Simulation summary

Formula	Symmetry	Case	Theory	Remark	Result	observed
triclinic C24H15F6O8NS8	P-1	-	DFT-LDA	doubtful	mh* (harmonic average over directions) 1.928 m_e	-
CoPt2	I41/amd	spins alternating (110) planes	DFT (PBEsol)	-	magnetic moment 0.00 μ_B/atom	-
rhombohedral Bi2CuPaS6	R3	-	r2SCAN+rVV10	-	nearest-neighbour Cu–S distance 2.23 Å; nearest-neighbour Pa–S distance 2.61 Å; nearest-neighbour Bi–S distance 2.76 Å	-
rhombohedral GdGaO3	R-3c	-	TASK	-	maximum local spin moment 6.756 μB	-
tetragonal TiCr2Mn3	P4/mmm	-	r2SCAN meta-GGA	-	μ0M 0.34 T; electron spin polarisation at εF 3 %	-
triclinic C10H8Cl2Cu2N2	P-1	-	r2SCAN+rVV10	-	nearest-neighbour H–C distance 1.08 Å; nearest-neighbour N–C distance 1.33 Å; nearest-neighbour N–Cu distance 1.98 Å; nearest-neighbour Cu–Cl distance 2.14 Å	-
rhombohedral TlScIn2Cl6	R-3	-	r2SCAN+rVV10	-	electron DOS effective mass 1.6 m_e; conduction band effective density of states Nc at 300 K 4.9e+19 per cm³; E_CB2 − E_CB1 0.21 eV; hole eff. mass 3.4 m_e; hole DOS effective mass 5.0 m_e; VB effective density of states at 300 K 2.8e+20 per cm³	-
tetragonal FePt4Pd4	I4/mmm	(110) face, 17.4-Å-thick slab	r2SCAN meta-GGA	-	mean NN distance 2.696 Å; separation of the film's two opposite outermost atomic planes 15.52 Å; shortest interatomic contact 2.660 Å	-
LaCuGa3	I-4m2	-	r2SCAN meta-GGA	-	absolute value of the nuclear quadrupole coupling constant of copper 16.0 MHz; highest NQR transition frequency for Cu 7.98 MHz	-
monoclinic VB3	C2/m	(010) face, outermost layer VB3, subsurface VB3	r2SCAN meta-GGA	-	work function 4.88 eV	-
LaY3B24	Pmmm	-	r2SCAN meta-GGA	-	wavelength of the dip in reflectivity 630 nm; reflectivity at the dip 5 %	-
Tl2B2S5	Cmcm	-	r2SCAN+rVV10	-	electron DOS effective mass 1.6 m_e; conduction band effective density of states Nc at 300 K 4.9e+19 per cm³; E_CB2 − E_CB1 0.29 eV; hole eff. mass 1.2 m_e; hole DOS effective mass 2.1 m_e; VB effective density of states at 300 K 7.8e+19 per cm³	-
tetragonal ZrMn2Zn3	P4/mmm	-	DFT (PBEsol)	not the ground state	volumetric mass density 7.586 g/cm3; mean NN distance 2.615 Å; lattice parameter a 3.038 Å; average distance from the Mn site to its 14 nearest neighbors 2.774 Å	-
orthorhombic TeO2	P2_12_12_1	-	HSE06 hybrid DFT	-	calculated minimum direct band gap 4.41 eV	TeO2 (alpha-TeO2 (paratellurite), P41212): smallest direct gap = 3.79 eV (powder, diffuse reflectance spectroscopy)
tetragonal ordered Cd0.5Zn0.5Au	P4/mmm	-	WC	doubtful: it relaxed to a cell whose proportions differ from the given one's by over 8%	formation enthalpy -0.19 eV/atom	-
NiZn2Al6	P-62m	-	r2SCAN meta-GGA	-	Ni 3d contribution to N(EF) in states per eV per Ni atom 0.18; Zn 3d contribution to N(EF) in states per eV per Zn atom 0.012; Al 3p contribution to N(EF) in states per eV per Al atom 0.21	-
Sr8As2N3	C2/m	-	r2SCAN+rVV10	-	average Bader charge of Sr 1.33 e; average Bader charge of As -2.13 e; average Bader charge of N -2.03 e	-
monoclinic ZrTi2VC4	C2/m	-	PET-MAD-S 1.6 (machine-learned potential)	-	isotropic shear modulus μ (Hill approximation) 163.9 GPa; Hill-averaged Young's modulus 398.1 GPa; νH 0.214; longitudinal sound velocity vl (polycrystalline) 8.997 km s⁻¹; transverse acoustic velocity vT in polycrystalline form 5.424 km s⁻¹; Debye temperature from elastic constants 811.5 K	-
tetragonal Mn3Pt	P-4m2	+4.5% (100) biaxial strain, out-of-plane dimension fixed	r2SCAN meta-GGA	-	mean density of states in a window of roughly ±0.4 eV centred on EF 0.557 states/eV per atom; maximum local spin moment 3.626 μB	unstrained Mn3Pt (phase not stated): ordered moment = 3 μB (for Mn, 77 K, atomically ordered)
tetragonal YCo2P2	I4/mmm	-	r2SCAN meta-GGA	-	stiffness matrix element C11 317 GPa; stiffness matrix element C12 69.4 GPa; stiffness matrix element C13 96.1 GPa; stiffness matrix element C33 245 GPa; stiffness matrix element C44 123 GPa; stiffness matrix element C66 106 GPa	-
monoclinic Ti4V2Si3C3	C2/c	-	r2SCAN meta-GGA	-	plasma energy 3.59 eV; RMS Fermi velocity 3.79 ×10⁵ m/s; ρ0 × λ 15.6 ×10⁻¹⁶ Ω m²; lowest Drude plasma frequency 2.60 eV; largest principal plasma frequency 4.03 eV; best-axis ρλ 12.9 ×10⁻¹⁶ Ω m²	-
triclinic CaCrO3	P-1	-	r2SCAN+U shifted to the HSE06 gap	-	static index of refraction (electronic only) 2.20; electronic part of the relative permittivity (εel) 4.86; real part of the complex refractive index at 589 nm 2.40; birefringence Δn at long wavelengths 0.334; birefringence (λ = 589 nm) 0.544; energy at which direct absorption first reaches 1 per micrometre 2.40 eV	-
tetragonal K3Ta4N8	P-4	-	r2SCAN meta-GGA	-	volumetric mass density 5.27 g/cm3; energy relative to the most stable decomposition products 158 meV/atom; crystal binding energy relative to isolated atoms 5.81 eV/atom; DOS at EF 0.38 per eV per atom	-
double perovskite Sr2NiUO6	-	-	r2SCAN+U	-	modulus of rigidity 52.9 GPa; Young modulus 140 GPa; negative ratio of transverse to axial strain 0.32; volumetric mass density 6.92 g/cm3; bulk modulus of elasticity 130 GPa; universal anisotropy factor AU 0.05	-